r2SCAN gives a substitutional Ta impurity at the Hf site (TaHf) in rhombohedral Hf₂Mo₃Nb (R3̄m, no. 166) (1 of 8 replaced) a lattice constant a of 5.336 Å, a lattice constant c of 13.30 Å, a mean distance from the doped site to its 16 nearest neighbours of 3.170 Å and a change in volume per atom of -0.674 %.
r2SCAN predicts that hexagonal Hf₂InP (P6₃/mmc, no. 194) (+1.5% (0001) biaxial strain) has a lattice constant a of 3.600 Å, a lattice constant c of 14.82 Å, a density of 10.04 g/cm³, a mean distance to the nearest neighbour of 2.663 Å, a shortest distance from In to its first shell of neighbours of 3.080 Å and a longest distance from In to its first shell of neighbours of 3.080 Å.
Experimentally, AgTi2 (I4/mmm) has a = 2.96, c = 11.85 Å (MoSi2 type (C11b), converted to the accepted unit cell). r2SCAN predicts that tetragonal AgTi₂ (I4/mmm, no. 139) has a lattice constant a of 2.930 Å, a lattice constant c of 11.94 Å, a density of 6.600 g/cm³ and a mean distance to the nearest neighbour of 2.830 Å.
r2SCAN gives a substitutional Al impurity at the Si site (AlSi) (site 2 of 3) in trigonal Ge₁₂Si₃Sn (P3m1, no. 156) (1 of 9 replaced) a lattice constant a of 4.007 Å, a lattice constant c of 26.47 Å, a mean distance from the doped site to its 4 nearest neighbours of 2.477 Å and a change in volume per atom of 0.339 %.
r2SCAN predicts that trigonal CaSn₂ (P3̄m1, no. 164) has a lattice constant a of 4.484 Å, a lattice constant c of 5.231 Å, a density of 5.059 g/cm³, a mean distance to the nearest neighbour of 3.013 Å, a shortest distance from Ca to its first shell of neighbours of 3.253 Å and a longest distance from Ca to its first shell of neighbours of 3.253 Å.
r2SCAN gives a substitutional Hf impurity at the Sc site (HfSc) (14-fold site) in orthorhombic GeNSc₃ (Cmcm, no. 63) (1 of 18 replaced) a lattice constant a of 3.368 Å, a lattice constant b of 11.43 Å, a lattice constant c of 8.665 Å, a mean distance from the doped site to its 2 nearest neighbours of 2.219 Å and a change in volume per atom of -0.324 %.
rVV10 predicts that trigonal S₅SeSn₂Zr (P3m1, no. 156) has a lattice constant a of 3.749 Å, a lattice constant c of 17.65 Å, a density of 4.391 g/cm³ and a mean distance to the nearest neighbour of 2.627 Å.
Measurements on C5H3I2N (Fmm2) find a = 6.804, b = 17.011, c = 6.196 Å (148 K, diffraction, on the paper's own axes). HSE06+D3 predicts that orthorhombic C₅H₃I₂N (Fmm2, no. 42) (uniaxial [100] strain of -0.75%) has a lattice constant a of 6.947 Å, a lattice constant b of 17.28 Å, a lattice constant c of 6.223 Å, a density of 2.943 g/cm³, a mean distance to the nearest neighbour of 1.332 Å and a shortest distance from C to its first shell of neighbours of 1.080 Å.
In experiments on INdO (P4/nmm), a = 4.051, c = 9.172 Å. rVV10 gives tetragonal INdO (P4/nmm, no. 129) a lattice constant a of 4.103 Å, a lattice constant c of 9.070 Å, a density of 6.247 g/cm³ and a mean distance to the nearest neighbour of 2.720 Å.
In the lab, TlHgCl3 (Pnma) shows a = 9.16, b = 4.355, c = 14.04 Å (powder X-ray diffraction, on the paper's own axes). r2SCAN predicts that TlHgCl3 (Pnma) has a lattice constant a of 9.277 Å, a lattice constant b of 4.393 Å and a lattice constant c of 14.036 Å.
r2SCAN predicts that Hf2MoSiC4 (P3m1) has a lattice constant a of 3.344 Å, a lattice constant c of 11.28 Å, a density of 8.046 g/cm³, a mean distance to the nearest neighbour of 2.003 Å, a shortest distance from C to its first shell of neighbours of 1.890 Å and a longest distance from C to its first shell of neighbours of 2.209 Å.
PBEsol gives cubic CmPt₂ (Fd3̄m, no. 227) a lattice constant a of 7.629 Å, a density of 19.06 g/cm³, a mean distance to the nearest neighbour of 2.852 Å, a shortest distance from Pt to its first shell of neighbours of 2.697 Å and a longest distance from Pt to its first shell of neighbours of 2.697 Å.
r2SCAN gives GeSi5 (I-4m2) (-0.8% uniaxial strain along [001]) a lattice constant a of 3.880 Å, a lattice constant c of 16.28 Å, a density of 2.888 g/cm³, a mean distance to the nearest neighbour of 2.361 Å, a shortest distance from Ge to its first shell of neighbours of 2.387 Å and a longest distance from Ge to its first shell of neighbours of 2.387 Å.
HSE06 gives In4AlP3As2 (Imm2) a lattice constant a of 4.157 Å, a lattice constant b of 20.85 Å, a lattice constant c of 5.892 Å, a density of 4.741 g/cm³, a mean distance to the nearest neighbour of 2.506 Å and a mean distance from As to its 4 nearest neighbours of 2.581 Å.
Experiment gives SrIn2O4 (Pnma) a = 9.809, b = 3.265, c = 11.449 Å (diffraction, on the paper's own axes). PBE gives SrIn2O4 (Pnma) a lattice constant a of 9.962 Å and a lattice constant c of 11.653 Å.
In the lab, unstrained In2Te3 (fcc, F-43m) shows a density of 5.78 g/cm³. HSE06+D3 gives orthorhombic diindium tritelluride (Cmc2₁, no. 36) (+1% (001) biaxial strain) a lattice constant a of 4.424 Å, a lattice constant b of 22.03 Å, a lattice constant c of 7.122 Å, a density of 5.859 g/cm³, a mean distance to the nearest neighbour of 2.809 Å and a shortest distance from Te to its first shell of neighbours of 2.746 Å.
In experiments on Ba3MgTa2O9 (hexagonal perovskite, P-3m1) at ambient pressure, the density is 7.637 g/cm³ (ceramic, X-ray density). In experiments on Ba3MgTa2O9 (trigonal, P-3m1) at ambient pressure, a = 5.782, c = 7.067 Å. HSE06 predicts that trigonal barium magnesium tantalate (P3̄m1, no. 164) (under 6 GPa) has a lattice constant a of 5.700 Å, a lattice constant c of 7.006 Å, a density of 7.938 g/cm³, a mean distance to the nearest neighbour of 2.140 Å, a shortest distance from Ba to its first shell of neighbours of 2.839 Å and a longest distance from Ba to its first shell of neighbours of 2.880 Å.
r²SCAN+D3(BJ) predicts that a substitutional Ta impurity at the As site (TaAs) (6-fold site) in monoclinic arsenic selenide (C2/m, no. 12) (1 of 12 replaced) has a lattice constant a of 13.57 Å, a lattice constant b of 3.824 Å, a lattice constant c of 9.444 Å, a mean distance from the doped site to its 6 nearest neighbours of 2.593 Å and a change in volume per atom of 1.288 %.
PBEsol gives tetragonal Al₄CoCuRu₂ (P4mm, no. 99) a lattice constant a of 2.978 Å, a lattice constant c of 11.43 Å, a density of 7.083 g/cm³, a mean distance to the nearest neighbour of 2.512 Å and a shortest distance between two atoms of 2.445 Å.
PBEsol predicts that monoclinic CoCu₃Ni₄ (P2/m, no. 10) (+1% (001) biaxial strain) has a lattice constant a of 4.341 Å, a lattice constant b of 2.483 Å, a lattice constant c of 8.057 Å, a density of 9.259 g/cm³, a mean distance to the nearest neighbour of 2.445 Å and a shortest distance from Co to its first shell of neighbours of 2.416 Å.
r2SCAN predicts that an ultrathin sheet of Bi₂MgTe₄ has a lattice constant a of 4.365 Å and a height between the outermost atoms of 10.90 Å.
In the lab, CaIrSn2 (Cmcm) shows a = 4.295, b = 10.795, c = 7.586 Å (X-ray diffraction, on the paper's own axes). r2SCAN gives orthorhombic CaIrSn₂ (Cmcm, no. 63) a lattice constant a of 4.319 Å, a lattice constant b of 10.88 Å, a lattice constant c of 7.602 Å, a density of 8.735 g/cm³, a mean distance to the nearest neighbour of 2.813 Å and a shortest distance from Ir to its first shell of neighbours of 2.738 Å.
r²SCAN+D3(BJ) predicts that P substituting for Se (site 2 of 5) in Sn4S3Se5 (P3m1) (1 in 15) has a lattice constant a of 3.775 Å, a lattice constant c of 24.13 Å, a mean distance from the doped site to its 3 nearest neighbours of 2.575 Å and a change in volume per atom of -0.760 %.
In experiments on Ag3PO4 (P-43n), a = 6.026 Å (diffraction). r²SCAN+D3 gives body-centered cubic silver orthophosphate a lattice constant a of 5.986 Å.